trigonal Mn2Fe7 in P-3m1 by r²SCAN => net spin moment 2.9 μB/atom
trigonal KBa2RuNb2O9 in P-3m1 by PBEsol+DMFT at 600 K => magnetic-ion contribution to the states at the poorer edge of the DMFT gap (0 if there is no gap or a wide band sets it) 0.00 %
rhombohedral ScInSb2Te6 in R3m by LDA => V/N 30 Å^3/atom
monoclinic Mg3Ru5P4 in Pm by r²SCAN => incompressibility 173 GPa
cubic CaCu4In in F-43m by r²SCAN => ε2 at 0.5 eV excluding the intraband (Drude) term 54, ε2 at 0.75 eV excluding the intraband (Drude) term 7.5, ε2 at 1 eV excluding the intraband (Drude) term 8.8, ε2 at 1.25 eV excluding the intraband (Drude) term 12, ε2 at 1.5 eV excluding the intraband (Drude) term 21, ε2 at 2 eV excluding the intraband (Drude) term 29
Y5BiP6 in C2/m by r²SCAN => calculated band-gap energy 0.1 eV
CuGeON in Pmc21 by r²SCAN => mh* (∥ c) 0.63 m_e, m*h,a 1.2 m_e, mh* along b 35 m_e
tetragonal SrY2Sn2 in P4/mbm by r²SCAN => Y 4d partial density of states at the Fermi level per eV per Y atom 0.73, Sr 4d partial density of states at the Fermi level per eV per Sr atom 0.47, Sn 5s partial density of states at the Fermi level per eV per Sn atom 0.023, Sn 5p partial density of states at the Fermi level per eV per Sn atom 0.33
monoclinic SrPbO2 in P21/m by r2SCAN+rVV10 shifted to the HSE06 gap => RI (long-wavelength limit) 2.15, high-frequency dielectric constant 4.60, index of refraction at 589 nm 2.25, long-wavelength birefringence 0.098, Δn at 589 nm 0.129, Abbe coefficient 15
monoclinic RbBSe3 in P21/c by r2SCAN+rVV10 => incompressibility 19 GPa
monoclinic TiV5 in C2/m by r²SCAN => mean Bader charge on titanium atoms 0.83 e, mean Bader charge on vanadium atoms -0.17 e
cubic PdPt6Cu in Fm-3m by r²SCAN => real permittivity ε′ at 633 nm -23, imaginary relative permittivity (2nk) at 633 nm 22
Cd2GeAs4(001) covered by neodymium monotelluride (100) by r2SCAN+rVV10 => smallest cross-interface atomic separation 2.92 Å, interface dipole -1.58 eV
orthorhombic Ta2NbVS8 in Pmm2 by r2SCAN+D3(BJ) => net spin moment 0.3 μB/atom
ZrTiSi2Se2 in P4mm, neutral Se-on-Si antisite, 24-atom cell, from the pure elements by PET-OMat-S (machine-learned potential) => energy of formation 0.4 eV
monoclinic Ag4Al3GaTe8 in Cm by PBEsol => formation enthalpy -0.2 eV per atom
hexagonal BaMo6Te3S3 in P-6 by r2SCAN+rVV10 => shear modulus of elasticity 25 GPa, Young's modulus 64 GPa
(21-30)-oriented hexagonal K7AsTeS surface in P63mc by r2SCAN+rVV10 (remark: perhaps lowered by a distortion) => surface energy γ 0.3 J/m²
Ag4P2S7 in C2/c, F on S's site, site 8f at 0.0 0.37 0.6 by HSE06 => E(-/+) - E_VBM 1.71 eV, E_CBM - E(-/+) 1.19 eV
hexagonal KSnSb in P63mc, positive charge carriers (holes) by HSE06+SOC => thermopower S with 1e+18 carriers/cm³ at 600 K 447 uV/K, thermopower S with 1e+19 carriers/cm³ at 600 K 265 uV/K, thermopower S with 1e+20 carriers/cm³ at 600 K 113 uV/K
orthorhombic SrAg2GeS4 in I222 by DD-RSH-CAM => calculated max. energy gap near EF 1.913 eV, calculated occupied-unoccupied gap 1.913 eV [experimental value: SrAg2GeS4 (tetragonal Ag2BaGeS4 type, I-42m): band gap = 1.73 eV (powder, diffuse reflectance)]
hexagonal YScPd4Al2 in P-6m2 by r²SCAN => elastic constant C11 182 GPa, elastic constant C12 104 GPa, elastic constant C13 87.6 GPa, elastic constant C33 169 GPa, elastic constant C44 35.6 GPa
zinc-blende CdS by r²SCAN => calculated band-gap energy 1.5 eV [experimental value: band gap = 2.41 eV (cubic)]
monoclinic Ba2Co5P4 in C2/m by r²SCAN => shear modulus of elasticity 55.0 GPa, Young's modulus 137 GPa, lateral contraction ratio ν 0.25, calculated density 6.29 g/cm3, bulk modulus under hydrostatic loading 88.7 GPa, universal anisotropic index 1.3